Q: What does r²SCAN give for intermetallic Zr<sub>3</sub>Cu<sub>4</sub>Zn<sub>4</sub> (#12)?
A: The energy above hull is 77 meV/atom, the cohesive energy is 3.71 eV/atom, the states at Fermi level is 0.66 per eV per atom, the unenhanced Sommerfeld coefficient is 17.2 mJ/(mol K²) and the density is 7.67 g/cm³.

Q: What does r²SCAN give for intermetallic Zr<sub>2</sub>V<sub>2</sub>Rh (#139)?
A: The energy above hull is 53 meV/atom, the cohesive energy is 5.56 eV/atom, the states at Fermi level is 0.76 per eV per atom, the unenhanced Sommerfeld coefficient is 8.95 mJ/(mol K²) and the density is 7.44 g/cm³.

Task: estimate the r²SCAN result for ordered NbW<sub>0.5</sub>Mo<sub>0.5</sub> (#123).
Answer: energy above hull 13 meV/atom, cohesive energy 6.70 eV/atom, states at Fermi level 0.53 per eV per atom, unenhanced Sommerfeld coefficient 2.50 mJ/(mol K²), density 11.55 g/cm³ and formation energy with spin-orbit coupling -0.076 eV/atom

Task: estimate the r²SCAN result for intermetallic Cr<sub>2</sub>Ni<sub>9</sub>Cu (#123).
Answer: energy above hull 34 meV/atom, cohesive energy 4.36 eV/atom, states at Fermi level 0.99 per eV per atom, unenhanced Sommerfeld coefficient 28.1 mJ/(mol K²) and density 8.82 g/cm³

Task: estimate the r²SCAN result for the uranium tungsten silicide U<sub>2</sub>W<sub>3</sub>Si<sub>4</sub> (#14).
Answer: energy above hull 0.0 meV/atom, cohesive energy 6.29 eV/atom, states at Fermi level 0.67 per eV per atom, unenhanced Sommerfeld coefficient 14.22 mJ/(mol K²), density 12.55 g/cm³ and formation energy with spin-orbit coupling -0.369 eV/atom

Task: estimate the r²SCAN result for intermetallic YZrW<sub>4</sub> (#216).
Answer: energy above hull 127 meV/atom, cohesive energy 6.89 eV/atom, states at Fermi level 0.72 per eV per atom, unenhanced Sommerfeld coefficient 10.20 mJ/(mol K²), density 13.22 g/cm³ and formation energy with spin-orbit coupling 0.071 eV/atom

Q: What does r2SCAN+rVV10 give for Ra6S5 (C2/m)?
A: The energy above hull is 47 meV/atom, the cohesive energy is 4.34 eV/atom, the states at Fermi level is 0.34 per eV per atom, the unenhanced Sommerfeld coefficient is 8.8 mJ/(mol K²), the density is 5.84 g/cm³ and the formation energy with spin-orbit coupling is -2.034 eV/atom.

Task: estimate the r2SCAN+rVV10 result for BiSb2Te3 (P-3m1).
Answer: energy above hull 8 meV/atom, cohesive energy 2.77 eV/atom, states at Fermi level 0.02 per eV per atom, unenhanced Sommerfeld coefficient 0.30 mJ/(mol K²), density 6.95 g/cm³ and formation energy with spin-orbit coupling -0.129 eV/atom

Task: estimate the r²SCAN result for intermetallic AuZnGa<sub>4</sub> (#16).
Answer: energy above hull 133 meV/atom, cohesive energy 2.69 eV/atom, states at Fermi level 0.31 per eV per atom, unenhanced Sommerfeld coefficient 4.38 mJ/(mol K²), density 8.58 g/cm³ and formation energy with spin-orbit coupling 0.011 eV/atom

Task: estimate the r²SCAN result for Sc11Pd4Au9 (Cmmm).
Answer: energy above hull 23 meV/atom, cohesive energy 4.67 eV/atom, states at Fermi level 0.61 per eV per atom, unenhanced Sommerfeld coefficient 34.8 mJ/(mol K²), density 9.92 g/cm³ and formation energy with spin-orbit coupling -0.879 eV/atom

Task: estimate the r²SCAN result for intermetallic Pd<sub>13</sub>Al<sub>2</sub> (#2).
Answer: energy above hull 19 meV/atom, cohesive energy 4.38 eV/atom, states at Fermi level 1.06 per eV per atom, unenhanced Sommerfeld coefficient 37.4 mJ/(mol K²) and density 10.82 g/cm³

Q: What does r²SCAN give for YPd2Si2 (I4/mmm)?
A: The energy above hull is 0.0 meV/atom, the cohesive energy is 5.31 eV/atom, the states at Fermi level is 0.42 per eV per atom, the unenhanced Sommerfeld coefficient is 5.00 mJ/(mol K²) and the density is 7.00 g/cm³.

Task: estimate the r²SCAN result for LaSn3 (P63/mmc).
Answer: energy above hull 51 meV/atom, cohesive energy 3.94 eV/atom, states at Fermi level 0.54 per eV per atom, unenhanced Sommerfeld coefficient 5.08 mJ/(mol K²), density 7.31 g/cm³ and formation energy with spin-orbit coupling -0.510 eV/atom
In experiments on LaSn3 (Pm-3m), the Sommerfeld coefficient is 11.68 mJ/(mol K²) and the formation enthalpy is -253.6 kJ/mol, or -0.6571 eV/atom.

Q: What does r²SCAN give for intermetallic Sr<sub>2</sub>Pt<sub>3</sub>CuGa<sub>4</sub> (#115)?
A: The energy above hull is 3 meV/atom, the cohesive energy is 4.39 eV/atom, the states at Fermi level is 0.44 per eV per atom, the unenhanced Sommerfeld coefficient is 10.5 mJ/(mol K²), the density is 9.34 g/cm³ and the formation energy with spin-orbit coupling is -0.780 eV/atom.

Q: What does r²SCAN give for intermetallic HoPt<sub>3</sub> (#221) (remark: 4f levels left out)?
A: The energy above hull is 0.0 meV/atom, the states at Fermi level is 0.72 per eV per atom, the unenhanced Sommerfeld coefficient is 6.76 mJ/(mol K²), the density is 18.39 g/cm³ and the formation energy with spin-orbit coupling is -1.100 eV/atom.

Task: estimate the r²SCAN result for the ytterbium iron silicide Yb<sub>2</sub>Fe<sub>3</sub>Si<sub>5</sub> (#128).
Answer: energy above hull 0.0 meV/atom, cohesive energy 4.62 eV/atom, states at Fermi level 0.57 per eV per atom, unenhanced Sommerfeld coefficient 13.4 mJ/(mol K²), density 7.55 g/cm³ and formation energy with spin-orbit coupling -0.500 eV/atom

Q: What does r²SCAN give for intermetallic MgRh<sub>5</sub> (#65)?
A: The energy above hull is 64 meV/atom, the cohesive energy is 4.94 eV/atom, the states at Fermi level is 1.23 per eV per atom, the unenhanced Sommerfeld coefficient is 17.34 mJ/(mol K²) and the density is 10.6 g/cm³.

Task: estimate the r²SCAN result for intermetallic NbV<sub>3</sub>Cr<sub>4</sub> (#123).
Answer: energy above hull 101 meV/atom, cohesive energy 4.22 eV/atom, states at Fermi level 0.93 per eV per atom, unenhanced Sommerfeld coefficient 17.52 mJ/(mol K²) and density 6.98 g/cm³

Q: What does r²SCAN give for intermetallic NiRh<sub>4</sub> (#87)?
A: The energy above hull is 26 meV/atom, the cohesive energy is 5.26 eV/atom, the states at Fermi level is 1.28 per eV per atom, the unenhanced Sommerfeld coefficient is 15.10 mJ/(mol K²) and the density is 11.83 g/cm³.

Task: estimate the r²SCAN result for the gold zinc silicide Au<sub>8</sub>Zn<sub>2</sub>Si (#71).
Answer: energy above hull 42 meV/atom, cohesive energy 3.25 eV/atom, states at Fermi level 0.29 per eV per atom, unenhanced Sommerfeld coefficient 7.5 mJ/(mol K²), density 15.34 g/cm³ and formation energy with spin-orbit coupling -0.078 eV/atom

Task: estimate the r²SCAN result for intermetallic ZrAuAl<sub>2</sub> (#123).
Answer: energy above hull 33 meV/atom, cohesive energy 4.68 eV/atom, states at Fermi level 0.39 per eV per atom, unenhanced Sommerfeld coefficient 3.68 mJ/(mol K²), density 8.17 g/cm³ and formation energy with spin-orbit coupling -0.621 eV/atom

Task: estimate the r2SCAN+rVV10 result for TaRuSe4 (Pmn21).
Answer: energy above hull 27 meV/atom, cohesive energy 5.02 eV/atom, states at Fermi level 0.23 per eV per atom, unenhanced Sommerfeld coefficient 3.18 mJ/(mol K²), density 7.68 g/cm³ and formation energy with spin-orbit coupling -0.716 eV/atom

Task: estimate the r²SCAN result for intermetallic Mg<sub>16</sub>MoAl<sub>12</sub> (#160).
Answer: energy above hull 77 meV/atom, cohesive energy 2.61 eV/atom, states at Fermi level 0.35 per eV per atom, unenhanced Sommerfeld coefficient 24.1 mJ/(mol K²) and density 2.41 g/cm³

Task: estimate the r²SCAN result for the manganese nickel phosphide Mn<sub>3</sub>NiP<sub>4</sub> (#6).
Answer: energy above hull 20 meV/atom, cohesive energy 4.02 eV/atom, states at Fermi level 0.41 per eV per atom, unenhanced Sommerfeld coefficient 7.68 mJ/(mol K²) and density 5.92 g/cm³